{"compound": "TaTiAl6", "space_group": "Cmmm", "method": "PBEsol", "mean linear thermal expansion coefficient at 300 K [10⁻⁶/K]": 9.397, "mean Grüneisen parameter at 300 K": 1.506, "heat capacity at constant pressure at 300 K [J/(mol K)]": 178.96, "entropy at 298.15 K [J/(mol K)]": 185.52}
{"compound": "rock-salt TiC", "space_group": "Fm-3m", "method": "PET-OMAD-S (machine-learned potential)", "mean linear thermal expansion coefficient at 300 K [10⁻⁶/K]": 4.189, "mean Grüneisen parameter at 300 K": 1.190, "heat capacity at constant pressure at 300 K [J/(mol K)]": 35.00, "entropy at 298.15 K [J/(mol K)]": 25.90, "experimental value": "linear thermal expansion coefficient 7.74 10⁻⁶/K (face-centred cubic), heat capacity 8 cal/(mol K) (298 K), standard entropy 24.3 J/(mol K) (B1, 298 K)"}
{"compound": "fcc calcium (Ca)", "space_group": "Fm-3m", "system": "3 GPa", "method": "PET-OMAD-S (machine-learned potential)", "mean linear thermal expansion coefficient at 300 K [10⁻⁶/K]": 15.94, "mean Grüneisen parameter at 300 K": 1.085, "heat capacity at constant pressure at 300 K [J/(mol K)]": 24.43, "entropy at 298.15 K [J/(mol K)]": 38.11, "experimental value": "Ca (Fm-3m) at ambient pressure: linear thermal expansion coefficient 22.3 10⁻⁶/K (298 K, CRC Handbook value), Grüneisen parameter 1.16 (from cV/beta extrapolated to 0 K), heat capacity 25 J/(mol K) (273 to 373 K, mean over range), standard entropy 41.59 J/(mol K) (single crystal, 298 K)"}
{"compound": "cubic niobium (Nb)", "space_group": "Im-3m", "method": "PET-OMAD-S (machine-learned potential)", "mean linear thermal expansion coefficient at 300 K [10⁻⁶/K]": 8.311, "mean Grüneisen parameter at 300 K": 1.617, "heat capacity at constant pressure at 300 K [J/(mol K)]": 24.31, "entropy at 298.15 K [J/(mol K)]": 37.40, "experimental value": "linear thermal expansion coefficient 7.2 10⁻⁶/K, Grüneisen parameter 1.6 (bcc, 293 K), heat capacity 24.89 J/(mol K) (298.15 K), standard entropy 36.5 J/(mol K) (bcc, 298 K, uncertain)"}
{"compound": "body-centered cubic sodium (Na)", "method": "PET-OMAD-S (machine-learned potential)", "remark": "doubtful", "mean linear thermal expansion coefficient at 300 K [10⁻⁶/K]": 61.63, "mean Grüneisen parameter at 300 K": 1.316, "heat capacity at constant pressure at 300 K [J/(mol K)]": 26.34, "entropy at 298.15 K [J/(mol K)]": 49.56, "experimental value": "linear thermal expansion coefficient 70 10⁻⁶/K (bcc, 298 K), Grüneisen parameter 1.25 (298 K, from thermal expansion data), heat capacity 28.4 J/(mol K) (bcc, 298 K), standard entropy 51.21 J/(mol K) (298 K)"}
{"compound": "Zr2CN", "space_group": "P4/mmm", "method": "PBEsol", "mean linear thermal expansion coefficient at 300 K [10⁻⁶/K]": 5.841, "mean Grüneisen parameter at 300 K": 1.705, "heat capacity at constant pressure at 300 K [J/(mol K)]": 77.84, "entropy at 298.15 K [J/(mol K)]": 69.36}
{"compound": "cubic yttrium bismuth arsenide Y4Bi3As", "space_group": "Pm-3m", "method": "PET-OMAD-S (machine-learned potential)", "mean linear thermal expansion coefficient at 300 K [10⁻⁶/K]": 12.93, "mean Grüneisen parameter at 300 K": 1.741, "heat capacity at constant pressure at 300 K [J/(mol K)]": 198.00, "entropy at 298.15 K [J/(mol K)]": 342.24}
{"compound": "B1 tantalum carbide (TaC)", "system": "8 GPa", "method": "PET-OMAD-S (machine-learned potential)", "mean linear thermal expansion coefficient at 300 K [10⁻⁶/K]": 5.899, "mean Grüneisen parameter at 300 K": 2.131, "heat capacity at constant pressure at 300 K [J/(mol K)]": 36.50, "entropy at 298.15 K [J/(mol K)]": 45.44, "experimental value": "TaC (B1, Fm-3m) at ambient pressure: standard entropy 42.4 J/(mol K) (298 K); TaC (Fm-3m) at ambient pressure: heat capacity 8.79 cal/(mol K) (298 K); TaC (fcc, Fm-3m) at ambient pressure: linear thermal expansion coefficient 6.3 10⁻⁶/K"}
{"compound": "c-boron nitride (BN)", "system": "10 GPa", "method": "PBEsol", "mean linear thermal expansion coefficient at 300 K [10⁻⁶/K]": 1.392, "mean Grüneisen parameter at 300 K": 0.784, "heat capacity at constant pressure at 300 K [J/(mol K)]": 15.568, "entropy at 298.15 K [J/(mol K)]": 6.408, "experimental value": "BN (F-43m) at ambient pressure: heat capacity 15.96 J/(mol K) (300 K, handbook value); BN (cubic, F-43m) at ambient pressure: linear thermal expansion coefficient 1.15 10⁻⁶/K (298 K); BN (α, hexagonal, P63/mmc) at ambient pressure: standard entropy 15 J/(mol K)"}
{"compound": "zinc-blende ZnS", "space_group": "F-43m", "method": "PET-OMAD-S (machine-learned potential)", "mean linear thermal expansion coefficient at 300 K [10⁻⁶/K]": 6.300, "mean Grüneisen parameter at 300 K": 0.738, "heat capacity at constant pressure at 300 K [J/(mol K)]": 45.22, "entropy at 298.15 K [J/(mol K)]": 58.84, "experimental value": "linear thermal expansion coefficient 6.6 10⁻⁶/K (zinc blende, 298 K), Grüneisen parameter -0.14 (zincblende, low-temperature limit, from thermal expansion), heat capacity 46 J/(mol K) (298.15 K, evaluated table of thermochemical data), standard entropy 57.7 J/(mol K) (sphalerite, 298.15 K)"}
{"compound": "cubic aluminum phosphide (AlP)", "method": "PET-OMAD-S (machine-learned potential)", "mean linear thermal expansion coefficient at 300 K [10⁻⁶/K]": 2.835, "mean Grüneisen parameter at 300 K": 0.420, "heat capacity at constant pressure at 300 K [J/(mol K)]": 41.46, "entropy at 298.15 K [J/(mol K)]": 42.98, "experimental value": "linear thermal expansion coefficient 4.5 10⁻⁶/K (zinc blende), heat capacity 10 cal/(mol K) (298 K), standard entropy 47.3 J/(mol K) (zincblende, 298.15 K)"}
{"compound": "rock-salt ZnO", "space_group": "Fm-3m", "method": "PBE", "mean linear thermal expansion coefficient at 300 K [10⁻⁶/K]": 16.46, "mean Grüneisen parameter at 300 K": 2.309, "heat capacity at constant pressure at 300 K [J/(mol K)]": 45.20, "entropy at 298.15 K [J/(mol K)]": 50.78, "experimental value": "ZnO (Fm-3m): linear thermal expansion coefficient 15.9 10⁻⁶/K (nanostructure, 298 K, X-ray powder diffraction); ZnO (hexagonal, P63mc): standard entropy 44 J/(mol K); ZnO (zincite, P63mc): Grüneisen parameter 0.814 (298 K), heat capacity 40.25 J/(mol K) (298 K)"}
{"compound": "Sn2Si", "space_group": "I41/amd", "method": "PET-OMAD-S (machine-learned potential)", "mean linear thermal expansion coefficient at 300 K [10⁻⁶/K]": 15.66, "mean Grüneisen parameter at 300 K": 1.756, "heat capacity at constant pressure at 300 K [J/(mol K)]": 73.77, "entropy at 298.15 K [J/(mol K)]": 128.94}
{"compound": "hexagonal magnesium scandium boride MgSc3B8", "space_group": "P6/mmm", "method": "PBEsol", "mean linear thermal expansion coefficient at 300 K [10⁻⁶/K]": 6.085, "mean Grüneisen parameter at 300 K": 1.236, "heat capacity at constant pressure at 300 K [J/(mol K)]": 195.7, "entropy at 298.15 K [J/(mol K)]": 134.6}
{"compound": "Cu3Au-type NbIr3", "method": "PET-OMAD-S (machine-learned potential)", "mean linear thermal expansion coefficient at 300 K [10⁻⁶/K]": 6.026, "mean Grüneisen parameter at 300 K": 2.038, "heat capacity at constant pressure at 300 K [J/(mol K)]": 96.24, "entropy at 298.15 K [J/(mol K)]": 135.24}
{"compound": "CsCl-type cesium bromide (CsBr)", "system": "4 GPa", "method": "PBEsol", "mean linear thermal expansion coefficient at 300 K [10⁻⁶/K]": 20.58, "mean Grüneisen parameter at 300 K": 1.726, "heat capacity at constant pressure at 300 K [J/(mol K)]": 50.74, "entropy at 298.15 K [J/(mol K)]": 98.58, "experimental value": "CsBr (Pm-3m) at ambient pressure: Grüneisen parameter 1.98, heat capacity 52.9 J/(mol K) (298 K), standard entropy 113.1 J/(mol K) (298 K); CsBr (cubic, Pm-3m) at ambient pressure: linear thermal expansion coefficient 47 10⁻⁶/K (273 K)"}
{"compound": "NaLiN2O6", "space_group": "R-3", "method": "PET-OMAD-S (machine-learned potential)", "mean linear thermal expansion coefficient at 300 K [10⁻⁶/K]": 39.68, "mean Grüneisen parameter at 300 K": 1.582, "heat capacity at constant pressure at 300 K [J/(mol K)]": 172.3, "entropy at 298.15 K [J/(mol K)]": 200.7}
{"compound": "K2S", "space_group": "Fm-3m", "method": "PET-OMAD-S (machine-learned potential)", "mean linear thermal expansion coefficient at 300 K [10⁻⁶/K]": 31.55, "mean Grüneisen parameter at 300 K": 1.537, "heat capacity at constant pressure at 300 K [J/(mol K)]": 75.60, "entropy at 298.15 K [J/(mol K)]": 118.98, "experimental value": "heat capacity 74.7 J/(mol K) (298 K)"}
{"compound": "rock-salt lithium chloride (LiCl)", "method": "PBEsol", "mean linear thermal expansion coefficient at 300 K [10⁻⁶/K]": 41.73, "mean Grüneisen parameter at 300 K": 1.876, "heat capacity at constant pressure at 300 K [J/(mol K)]": 49.14, "entropy at 298.15 K [J/(mol K)]": 57.76, "experimental value": "linear thermal expansion coefficient 44 10⁻⁶/K (rocksalt, 293 K), Grüneisen parameter 1.54 (expansion), heat capacity 12 cal/(mol K) (298 K), standard entropy 59.3 J/(mol K) (cubic, 298 K)"}
{"compound": "rock-salt magnesium sulfide (MgS)", "space_group": "Fm-3m", "method": "PBEsol", "mean linear thermal expansion coefficient at 300 K [10⁻⁶/K]": 14.92, "mean Grüneisen parameter at 300 K": 1.646, "heat capacity at constant pressure at 300 K [J/(mol K)]": 45.98, "entropy at 298.15 K [J/(mol K)]": 50.30, "experimental value": "linear thermal expansion coefficient 14.6 10⁻⁶/K (cubic), heat capacity 45.58 J/(mol K) (298 K), standard entropy 50.3 J/(mol K) (cubic, 298 K)"}
{"compound": "monoclinic ordered Mg3Sb0.5As1.5", "space_group": "Cm", "method": "PBEsol", "mean linear thermal expansion coefficient at 300 K [10⁻⁶/K]": 18.21, "mean Grüneisen parameter at 300 K": 1.656, "heat capacity at constant pressure at 300 K [J/(mol K)]": 119.75, "entropy at 298.15 K [J/(mol K)]": 168.70}
{"compound": "B1 cesium fluoride (CsF)", "method": "PBEsol", "mean linear thermal expansion coefficient at 300 K [10⁻⁶/K]": 34.74, "mean Grüneisen parameter at 300 K": 1.777, "heat capacity at constant pressure at 300 K [J/(mol K)]": 51.32, "entropy at 298.15 K [J/(mol K)]": 92.40, "experimental value": "linear thermal expansion coefficient 32 10⁻⁶/K (NaCl type), Grüneisen parameter 1.49 (NaCl structure, 298 K, thermal expansion data), heat capacity 12.1 cal/(mol K) (298 K), standard entropy 92.8 J/(mol K) (298.15 K, evaluated compilation)"}
{"compound": "NaCl-type barium oxide (BaO)", "method": "LDA", "mean linear thermal expansion coefficient at 300 K [10⁻⁶/K]": 12.45, "mean Grüneisen parameter at 300 K": 1.688, "heat capacity at constant pressure at 300 K [J/(mol K)]": 47.68, "entropy at 298.15 K [J/(mol K)]": 70.56, "experimental value": "linear thermal expansion coefficient 12.8 10⁻⁶/K, Grüneisen parameter 1.56, heat capacity 47.78 J/(mol K), standard entropy 70.2 J/(mol K) (298 K)"}
{"compound": "Mo", "space_group": "Im-3m", "method": "PBE", "mean linear thermal expansion coefficient at 300 K [10⁻⁶/K]": 5.420, "mean Grüneisen parameter at 300 K": 1.702, "heat capacity at constant pressure at 300 K [J/(mol K)]": 23.95, "entropy at 298.15 K [J/(mol K)]": 29.56, "experimental value": "linear thermal expansion coefficient 4.9 10⁻⁶/K (bcc), Grüneisen parameter 1.57 (bcc), heat capacity 24.1 J/(mol K) (298.15 K, evaluated compilation), standard entropy 28.66 J/(mol K) (298 K)"}